[r2SCAN+rVV10 with HSE06 band edges] orthorhombic Sr2Nb2O7(010)/rhombohedral RbNdO2(10-14) junction (remark: 4f levels left out): valence offset (film less substrate) = -1.62 eV, conduction offset (film less substrate) = -2.36 eV
[r2SCAN] monoclinic AgO (remark: without LO-TO splitting): top optical phonon = 543 cm⁻¹
[r2SCAN] Mg3Pd4Al7 (#12): shear modulus = 24.6 GPa, Young's modulus = 68.2 GPa, Poisson ratio = 0.39, density = 4.81 g/cm³, hydrostatic bulk modulus = 99.9 GPa, universal anisotropy index = 2.0
[r2SCAN] Nb3W (Fm-3m): permittivity at 633 nm (ε1) = -2.4, permittivity at 633 nm (ε2) = 21
[PBE0] alpha-Al2O3 (#167), substitutional La on the Al site next to substitutional Ca on the Al site (remark: the host may rearrange around Ca_Al–La_Al(+1)): binding energy (positive if they attract) (Ca_Al(0) + La_Al(+1) → Ca_Al–La_Al(+1)) = 0.67 eV
[PBEsol+DMFT at 600 K with a fixed double counting, paramagnetic] TaVMo (#74): paramagnet's gap by DMFT = 0.0 eV, mass enhancement by DMFT = 1.10, electronic heat capacity coefficient γ by DMFT, per formula unit = 3.7 mJ/(mol K²), largest instantaneous local moment along one axis by DMFT = 1.85 μB, paramagnet's largest lasting local moment along one axis by DMFT = 0.10 μB
[r2SCAN] wurtzite BP, T = 600 K: lattice thermal conductivity (a) = 170 W/(m K), lattice thermal conductivity (b) = 170 W/(m K), lattice thermal conductivity (c) = 140 W/(m K)
[r2SCAN] V8C3N2 (C2/m): elastic constant (C44) = 85.4 GPa, elastic constant (C55) = 108 GPa, elastic constant (C66) = 164 GPa, elastic constant (C15) = -6.5 GPa, elastic constant (C25) = 22.0 GPa, elastic constant (C35) = 0.8 GPa
[r2SCAN] Sc5Co2Au (I4/mcm): nearest neighbours (Co–Co) = 2.33 Å, nearest neighbours (Sc–Co) = 2.68 Å, nearest neighbours (Sc–Au) = 2.92 Å
[r2SCAN] Ag5S2F (#8): resistivity times mean free path along worst axis = 244 ×10⁻¹⁶ Ω m²
[PBEsol] Y3In2Al (#123) (remark: without LO-TO splitting): top optical phonon = 240 cm⁻¹
[r2SCAN] BaCuTeF (P4/nmm): electrons per atom (filled shells, Ba 5p) = 6.0, band centre from the valence band top (filled shells, Ba 5p) = -13.49 eV, electrons per atom (filled shells, Cu 3d) = 9.9, band centre from the valence band top (filled shells, Cu 3d) = -2.22 eV, electrons per atom (filled shells, Te 5s) = 1.8, band centre from the valence band top (filled shells, Te 5s) = -11.46 eV
[HSE06] Be2TeSe (P-4m2): volume = 19.6 Å³ per atom
[HSE06 with spin–orbit coupling] Ca2VN3 (C2/c), electrons: Seebeck coefficient at 600 K (doping 1e+18 per cm³) = -722 μV/K, Seebeck coefficient at 600 K (doping 1e+19 per cm³) = -524 μV/K, Seebeck coefficient at 600 K (doping 1e+20 per cm³) = -326 μV/K, Seebeck coefficient at 600 K (doping 1e+21 per cm³) = -134 μV/K
[r2SCAN] ScTiRuRh (#99): electrons per atom (filled shells, Sc 3d) = 1.8, band centre from the Fermi level (filled shells, Sc 3d) = -2.63 eV, electrons per atom (filled shells, Ti 3d) = 2.7, band centre from the Fermi level (filled shells, Ti 3d) = -2.83 eV, electrons per atom (filled shells, Ru 4d) = 7.4, band centre from the Fermi level (filled shells, Ru 4d) = -2.76 eV
[PBEsol] Si3Ge5 (#215): highest zone-centre vibration of the computed cell = 399.0 cm⁻¹, energy of mixing from Ge and Si in the Fd-3m structure = 14.02 meV/atom
[r2SCAN] MnFe8 (R-3), (5-4-13) surface: surface energy = 2.40 J/m²
[HLE17] spinel Mg2GeO4 (remark: doubtful): hole mass (harmonic mean over directions) = 1.125 m_e
[r2SCAN+D4] ZnS (#62): shear modulus = 23 GPa, Young's modulus = 57 GPa [experimental value: ZnS (phase not stated): Young's modulus 75 GPa (polycrystal, CVD); ZnS (β, F-43m): shear modulus 31.2 GPa]
[r2SCAN] YInSi (#63): bulk modulus = 71 GPa
[r2SCAN] MoSi (Cmcm): theoretical band gap = 0.00 eV
[PBEsol] PNS (#145): static permittivity = 11.2
[r2SCAN+rVV10] TlS (P63/mmc): theoretical band gap = 0.00 eV [experimental value: TlS (I4/mcm): band gap 0.94 eV (thermal gap from electrical transport)]
[r2SCAN] Zn2Ga8Al (C2/m): electrons per atom (filled shells, Al 3p) = 2.4, band centre from the Fermi level (filled shells, Al 3p) = -4.69 eV